## TiAl3-type TaPd₃
r2SCAN meta-GGA results
constant-volume heat capacity at 50 K: 32.0 J/(mol K)
constant-volume heat capacity at 100 K: 70.4 J/(mol K)
constant-volume heat capacity at 200 K: 90.8 J/(mol K)
constant-volume heat capacity at 298 K: 95.6 J/(mol K)
constant-volume heat capacity at 600 K: 98.8 J/(mol K)
constant-volume heat capacity at 1000 K: 99.2 J/(mol K)

## NaLi3(NH2)4 (I-4)
r2SCAN meta-GGA results
constant-volume heat capacity at 50 K: 30 J/(mol K)
constant-volume heat capacity at 100 K: 85 J/(mol K)
constant-volume heat capacity at 200 K: 179 J/(mol K)
constant-volume heat capacity at 298 K: 229 J/(mol K)
constant-volume heat capacity at 600 K: 291 J/(mol K)
constant-volume heat capacity at 1000 K: 325 J/(mol K)

## Y₂SeS₂ (Immm)
r2SCAN+rVV10 results
constant-volume heat capacity at 50 K: 33.5 J/(mol K)
constant-volume heat capacity at 100 K: 74.0 J/(mol K)
constant-volume heat capacity at 200 K: 106.5 J/(mol K)
constant-volume heat capacity at 298 K: 116.0 J/(mol K)
constant-volume heat capacity at 600 K: 122.5 J/(mol K)
constant-volume heat capacity at 1000 K: 124.0 J/(mol K)

## CoAl₂Si₂ (C2/m)
r2SCAN meta-GGA results
constant-volume heat capacity at 50 K: 11.0 J/(mol K)
constant-volume heat capacity at 100 K: 46.5 J/(mol K)
constant-volume heat capacity at 200 K: 91.5 J/(mol K)
constant-volume heat capacity at 298 K: 108.0 J/(mol K)
constant-volume heat capacity at 600 K: 120.0 J/(mol K)
constant-volume heat capacity at 1000 K: 123.0 J/(mol K)

## potassium lanthanum tetraphosphate (KLaP4O12) (P2₁)
r2SCAN meta-GGA results
constant-volume heat capacity at 50 K: 61 J/(mol K)
constant-volume heat capacity at 100 K: 135 J/(mol K)
constant-volume heat capacity at 200 K: 230 J/(mol K)
constant-volume heat capacity at 298 K: 290 J/(mol K)
constant-volume heat capacity at 600 K: 383 J/(mol K)
constant-volume heat capacity at 1000 K: 421 J/(mol K)
measured: heat capacity 288.9 J/(mol K) (monoclinic long-chain polyphosphate (type III), 298 K, DSC)

## Ca₄AsNSe (I4mm)
r2SCAN meta-GGA results
constant-volume heat capacity at 50 K: 51.8 J/(mol K)
constant-volume heat capacity at 100 K: 103.6 J/(mol K)
constant-volume heat capacity at 200 K: 144.9 J/(mol K)
constant-volume heat capacity at 298 K: 158.9 J/(mol K)
constant-volume heat capacity at 600 K: 170.1 J/(mol K)
constant-volume heat capacity at 1000 K: 172.9 J/(mol K)

## sodium tellurate(VI) (Na2TeO4) (Pbcn)
r2SCAN meta-GGA results
constant-volume heat capacity at 50 K: 21.7 J/(mol K)
constant-volume heat capacity at 100 K: 58.8 J/(mol K)
constant-volume heat capacity at 200 K: 108.5 J/(mol K)
constant-volume heat capacity at 298 K: 135.1 J/(mol K)
constant-volume heat capacity at 600 K: 162.4 J/(mol K)
constant-volume heat capacity at 1000 K: 170.1 J/(mol K)
measured: Na2TeO4 (phase not stated): heat capacity 138.9 J/(mol K) (300 K)

## MgFe(CO3)2 (P-1)
r2SCAN+U results
constant-volume heat capacity at 50 K: 14 J/(mol K)
constant-volume heat capacity at 100 K: 58 J/(mol K)
constant-volume heat capacity at 200 K: 118 J/(mol K)
constant-volume heat capacity at 298 K: 152 J/(mol K)
constant-volume heat capacity at 600 K: 205 J/(mol K)
constant-volume heat capacity at 1000 K: 230 J/(mol K)